{"formula": "uranium molybdenum oxide (UMoO₆)", "sg": "P2₁/c, no. 14", "xc": "r2SCAN meta-GGA", "elastic constant C11 [GPa]": 101, "elastic constant C12 [GPa]": 2.9, "elastic constant C13 [GPa]": 12.0, "elastic constant C22 [GPa]": 16.5, "elastic constant C23 [GPa]": 4.9, "elastic constant C33 [GPa]": 53.1}
{"formula": "V3CrRu4", "sg": "Im-3m", "xc": "r2SCAN meta-GGA", "maximum local moment m_max [Bohr magnetons]": 2.78, "saturation magnetisation μ_0M_s [T]": 0.50, "modulus of the electron spin polarization P(E_F) [%]": 67, "energy advantage of parallel spin alignment over the best alternative arrangement [meV per magnetic atom]": 55.2}
{"formula": "nickel iridium sulfide (NiIr₅S₈)", "sg": "F4̄3m, no. 216", "xc": "r2SCAN meta-GGA", "theoretical band gap [eV]": 0.00}
{"formula": "ScPd7P2", "sg": "I4/mmm", "xc": "r2SCAN meta-GGA", "Sc 3d partial density of states at the Fermi level per eV per Sc atom": 0.17, "Pd 4d partial density of states at the Fermi level per eV per Pd atom": 0.29, "P 3p partial density of states at the Fermi level per eV per P atom": 0.54}
{"formula": "intermetallic Ni₉ZnSn₂", "sg": "P4/mmm, no. 123", "case": "with the lattice vectors of Ni₉ZnGa₂", "xc": "r2SCAN meta-GGA", "magnetic moment per atom [μ_B/atom]": 0.15}
{"formula": "La₄SiSbTe₂", "sg": "P2/m, no. 10", "xc": "r2SCAN+rVV10", "volume per atom [A^3/atom]": 33.4}
{"formula": "calcium hafnium iridium germanide (Ca₂HfIr₄Ge₃)", "sg": "P4̄m2, no. 115", "xc": "r2SCAN meta-GGA", "DOS at E_F with SOC [per eV per atom]": 0.43}
{"formula": "sodium vanadium tungsten iodide (NaVWI₆)", "sg": "P4₂/m, no. 84", "xc": "r2SCAN+U+rVV10", "energy of the lowest non-altermagnetic order relative to the lowest altermagnetic order [meV per magnetic atom]": -0.4}
{"formula": "Si₀.₆La₀.₄O₁.₈ on 1L-MoTe₂", "xc": "r2SCAN meta-GGA", "remark": "a learned potential made the glass; this method failed its lab check", "insulator density [g cm⁻³]": 4.076, "electronic dielectric constant of the gate insulator": 2.962}
{"formula": "intermetallic W₅Co₂Ni₅", "sg": "C2/m, no. 12", "xc": "vdW-DF-C09", "electronic DOS in a window of about ±0.4 eV centered on the Fermi energy [states/eV per atom]": 0.962}
{"formula": "B2 RuHf", "xc": "r2SCAN, corrected for spin-orbit coupling", "formation energy per atom [eV atom⁻¹]": -0.87, "lab value": "formation enthalpy -184 kJ/mol (by calorimetry)"}
{"formula": "Sr2RhZn", "sg": "R3m", "xc": "DFT (PBEsol)", "volume per atom [A^3/atom]": 31.3}
{"formula": "CaAg4F6", "sg": "P1", "xc": "r2SCAN meta-GGA", "bandgap pressure coefficient α_P [meV/GPa]": -13.6, "theoretical hydrostatic deformation potential of the gap (dE_g/dlnV) [eV]": 0.89, "theoretical rate of change of the minimum vertical gap with the natural logarithm of volume [eV]": 0.03, "bulk modulus [GPa]": 65.3}
{"formula": "intermetallic NiZn₂Al₆", "sg": "P6̄2m, no. 189", "xc": "r2SCAN meta-GGA", "average Bader volume of Ni [Å^3]": 26.6, "average Bader volume of Zn [Å^3]": 22.3, "average Bader volume of Al [Å^3]": 10.6}
{"formula": "cubic BAs", "sg": "F4̄3m, no. 216", "case": "start: r²SCAN, carriers: holes", "xc": "G₀W₀@r2SCAN, with spin-orbit coupling where it matters, averaged at 300 K", "average hole effective mass (G0W0) [m_0]": 0.34}
{"formula": "C₂₀H₁₆Cu₂N₄O₂₁V₈", "sg": "P1̄, no. 2", "xc": "r2SCAN+rVV10", "average Bader volume of N [Å^3]": 12.8, "average Bader volume of H [Å^3]": 5.7, "average Bader volume of Cu [Å^3]": 10.1, "average Bader volume of V [Å^3]": 7.8, "average Bader volume of C [Å^3]": 10.1, "average Bader volume of O [Å^3]": 17.0}